DFT results

r2SCAN+U gives CaLaBiFeO6 [Pc] an elastic modulus c46 of 6.2 GPa.
r2SCAN gives CrTeS [F-43m, #216] a crystallographic density D_x of 5.18 g cm⁻³.
r2SCAN, with independent particles predicts that theta-dinickel silicide has an Im(ñ) of the film at 365 nm of 1.71 and a n_film(365 nm) of 2.45.
r2SCAN gives the neutral cesium vacancy (V_Cs) in CaCs2F4 [I4/mmm, #139] (Cs-rich) an unrelaxed formation energy E_f of 7.07 eV and a total magnetic moment change ΔM of 1 Bohr magnetons.
HSE06 predicts that Sn2Hg2Sr [I4/mmm, #139] has a D(E) averaged from about 0.2 eV below to about 0.2 eV above E_F of 0.212 states/eV per atom.
r2SCAN gives Sr7ZrB6O18 [R-3, #148] a closest B–O contact distance of 1.36 angstrom, a closest Zr–O contact distance of 2.08 angstrom and a closest Sr–O contact distance of 2.48 angstrom.
r2SCAN gives MgSc8C5 [C2/m, #12] a worst-axis resistivity scaling figure of merit ρ_0 × λ of 124 ×10⁻¹⁶ Ω m².
r2SCAN+U shifted to the HSE06 gap predicts that Mn2Zn3Si4O14 [C2/c, #15] has a refractive index at 589 nm for light polarized almost perpendicular to the bc plane of 1.80, a b-axis refractive index at 589 nm of 1.81 and a 589 nm refractive index for polarization 7° off the c-axis of 1.85.
r2SCAN gives Al3Sr3Ge2SbO14 [P321, #150] (at 300 K) a 50% thermal conductivity accumulation frequency at 100 nm grain size of 75 cm^-1 and a 90% thermal conductivity accumulation frequency at 100 nm grain size of 316 cm^-1.
r2SCAN predicts that HgMgSi2P4 [I-4, #82] (at 600 K) has a median MFP of heat-carrying phonons of 36 nm, a median group velocity of heat-carrying phonons of 2.5 km s⁻¹ and a median τ_ph (heat carriers) of 17 ps.
HSE06 + spin-orbit coupling gives NbSe2Br2 [P-1, #2] a relaxation-time-normalized electrical conductivity of the undoped crystal at 900 K of 0.00012 ×10¹⁸ per Ω m s.
r2SCAN predicts that Co2PtTe4 [Fd-3m] has an EFG asymmetry parameter η at the Te site of 0.00.
r2SCAN with HSE06 band edges gives carbon replacing oxygen (C_O) in lithium metatantalate (LiTaO3) [Pnma, #62] (site 8d at 0.2 0.6 0.71) a number of unpaired electrons in the +4 charge state of 0.00, a number of unpaired electrons in the 0 charge state of 0.00, a number of unpaired electrons in the -1 charge state of 1 and a number of unpaired electrons in the -2 charge state of 0.00.
r2SCAN+U predicts that Ba3CoTa2O9 [P-3m1] has a splitting between the top valence band and the next same-spin band of 0.04 eV.
r2SCAN+rVV10 predicts that C9H5BrO2 [P2_1, #4] has a hull distance of 294 meV atom⁻¹, a cohesion energy of 5.34 eV/atom and a crystallographic density D_x of 2.05 g cm⁻³.
r2SCAN+rVV10 gives Bi3TeCl7 [P3m1, #156] a hull distance of 47 meV atom⁻¹, a cohesion energy of 2.80 eV/atom, a crystallographic density D_x of 4.66 g cm⁻³ and a ΔE_f with SOC of -0.945 eV/atom.
LDA predicts that Ga3Sb2 [P-3m1] has a D(E) averaged from about 0.2 eV below to about 0.2 eV above E_F of 0.364 states/eV per atom.
r2SCAN + spin-orbit coupling predicts that electrons in CoSi3P3 [P21] has a 900 K Seebeck coefficient when doped to 1e+18 carriers per cubic centimeter of -761 uV/K, a 900 K Seebeck coefficient when doped to 1e+19 carriers per cubic centimeter of -568 uV/K, a 900 K Seebeck coefficient when doped to 1e+20 carriers per cubic centimeter of -370 uV/K and a 900 K Seebeck coefficient when doped to 1e+21 carriers per cubic centimeter of -175 uV/K.
r2SCAN+rVV10 gives SiB:H glass (48 at.% Si, 29 at.% B and 23 at.% H, 2.258 g/cm3) (remark: a learned potential made the glass; this method failed its lab check; its conductivities tend to be low) a harmonic (Allen-Feldman) thermal conductivity at 600 K of 0.661 W/m-K.
r2SCAN gives GaAu5Pd2 [Pbam, #55] an occupation n_4p per Ga atom of 2.2 and a gallium 4p band centre (filled states only, Fermi level at zero) of -4.31 eV.
r2SCAN gives SrRh6SiSb3 [P-6m2] a heat of formation of -0.69 eV/atom.
PBEsol gives Sn4Pd [Ccce, #68] a volume per atom of 23.4 Å³/atom. Measurements on it find a volume of 23.55 Å³/atom (diffraction).
r2SCAN+rVV10 gives Rb2NiS2 [Immm] a volume per atom of 24.3 Å³/atom.
r2SCAN gives IrW2Ta3 [P4/mmm, #123] an occupation n_5d per Ta atom of 3.9, a tantalum 5d band centre (filled states only, Fermi level at zero) of -2.88 eV, an occupation n_5d per W atom of 5.1, a tungsten 5d band centre (filled states only, Fermi level at zero) of -2.38 eV, an occupation n_5d per Ir atom of 7.9 and an iridium 5d band centre (filled states only, Fermi level at zero) of -3.90 eV.